compound & symmetry & system & experimental value & theory & remark & top zone-centre optical mode [1/cm] \\
\hline
calcium metaantimonate (CaSb2O6) & C2/m & - & - & DFT-PBEsol & without LO-TO splitting & 757 \\
KTaO3 & R-3 & - & KTaO3 (Pm-3m): highest zone-centre phonon = 543 cm⁻¹ (powder, 300 K, infrared reflectivity) & DFT-PBEsol & without LO-TO splitting & 776 \\
WMoSeS3 & P3m1 & - & - & r²SCAN+rVV10 & without LO-TO splitting & 467 \\
CsRbHOCl & P1 & +0.75% biaxial strain in the (001) plane & - & DFT-r2SCAN & without LO-TO splitting & 3781 \\
TiIrRhPt & Pmmm & +3% uniaxial strain along [100], other dimensions held & - & DFT-r2SCAN & without LO-TO splitting & 208 \\
Rh2As & Fm-3m & - & - & DFT-r2SCAN & without LO-TO splitting & 243 \\
Al5N4 & R-3m & - & - & rVV10 & without LO-TO splitting & 782 \\
BeSe & P42/mnm & -2% uniaxial strain along [001] & BeSe (F-43m): highest zone-centre phonon = 501 cm⁻¹ (film, Raman scattering) & GFN1-xTB (tight binding) & without LO-TO splitting & 621 \\
HfV3In2C2 & P3m1 & - & - & PET-OMAD-S (machine-learned potential) & without LO-TO splitting & 684 \\
GaBr2I & P6_3/mmc & (11-20) biaxial strain, ε = -1% & - & DFT-r2SCAN & without LO-TO splitting & 200 \\
AgInI4 & I-4 & at 3 GPa & - & DFT-r2SCAN & without LO-TO splitting & 188 \\
Na2CdTeS & P3m1 & - & - & r²SCAN+rVV10 & without LO-TO splitting & 260 \\
PbSO4 & Pnma & - & highest zone-centre phonon = 1157 cm⁻¹ (Raman) & r²SCAN+rVV10 & has imaginary modes; without LO-TO splitting & 1251 \\
KMnBi & P4/nmm & - & - & r²SCAN+rVV10 & without LO-TO splitting & 184 \\
TiRhCoZn & F-43m & external pressure of 20 GPa & - & DFT-PBEsol & without LO-TO splitting & 291 \\
Ba2PtCu & P2_1/m & - & - & DFT-HSE06 & without LO-TO splitting & 121 \\
cubic magnesium peroxide & - & (001) biaxial strain, ε = -3% & - & HISS & without LO-TO splitting & 1072 \\
HgZnSSe & R3m & - & - & DFT-PBEsol & without LO-TO splitting & 295 \\
EuY2O4I & P4/mmm & - & - & MACE-MPA-0 (machine-learned potential) & without LO-TO splitting & 483 \\
TiCu & Pmma & - & - & DFT-r2SCAN & without LO-TO splitting & 272 \\
Cd2Mg2SSe3 & Amm2 & - & - & CAM-B3LYP & without LO-TO splitting & 305 \\
Ag2B2SeS3 & C2 & - & - & DFT-r2SCAN & without LO-TO splitting & 656 \\
ordered TlI0.5Cl0.5 & Amm2 & - & - & DFT (LDA) & without LO-TO splitting & 113 \\
ScHfPt4Si2 & Amm2 & - & - & DFT-PBEsol & without LO-TO splitting & 392 \\
magnesium nitride (Mg3N2) & R-3c & - & - & DFT-r2SCAN & without LO-TO splitting & 572 \\
AlScGe2O7 & C2 & - & - & SevenNet-l3i5 (machine-learned potential) & without LO-TO splitting & 883 \\
In5P3S3 & Pmm2 & - & - & DFT-HSE06 & without LO-TO splitting & 377 \\
C10F8N2 & P2_1/c & - & - & rVV10 & without LO-TO splitting & 2087 \\
Y2SiO4Se & Pbcm & - & - & DFT-r2SCAN & without LO-TO splitting & 976 \\
Cr3Te4 & C2/m & - & - & r²SCAN+rVV10 & without LO-TO splitting & 233 \\
Mg2AlSbO6 & R3 & - & - & DFT-r2SCAN & without LO-TO splitting & 741 \\
AgTaCl6 & R-3 & +1.5% biaxial strain in the (0001) plane & - & PET-OMAD-S+D3(BJ) (machine-learned potential) & without LO-TO splitting & 372 \\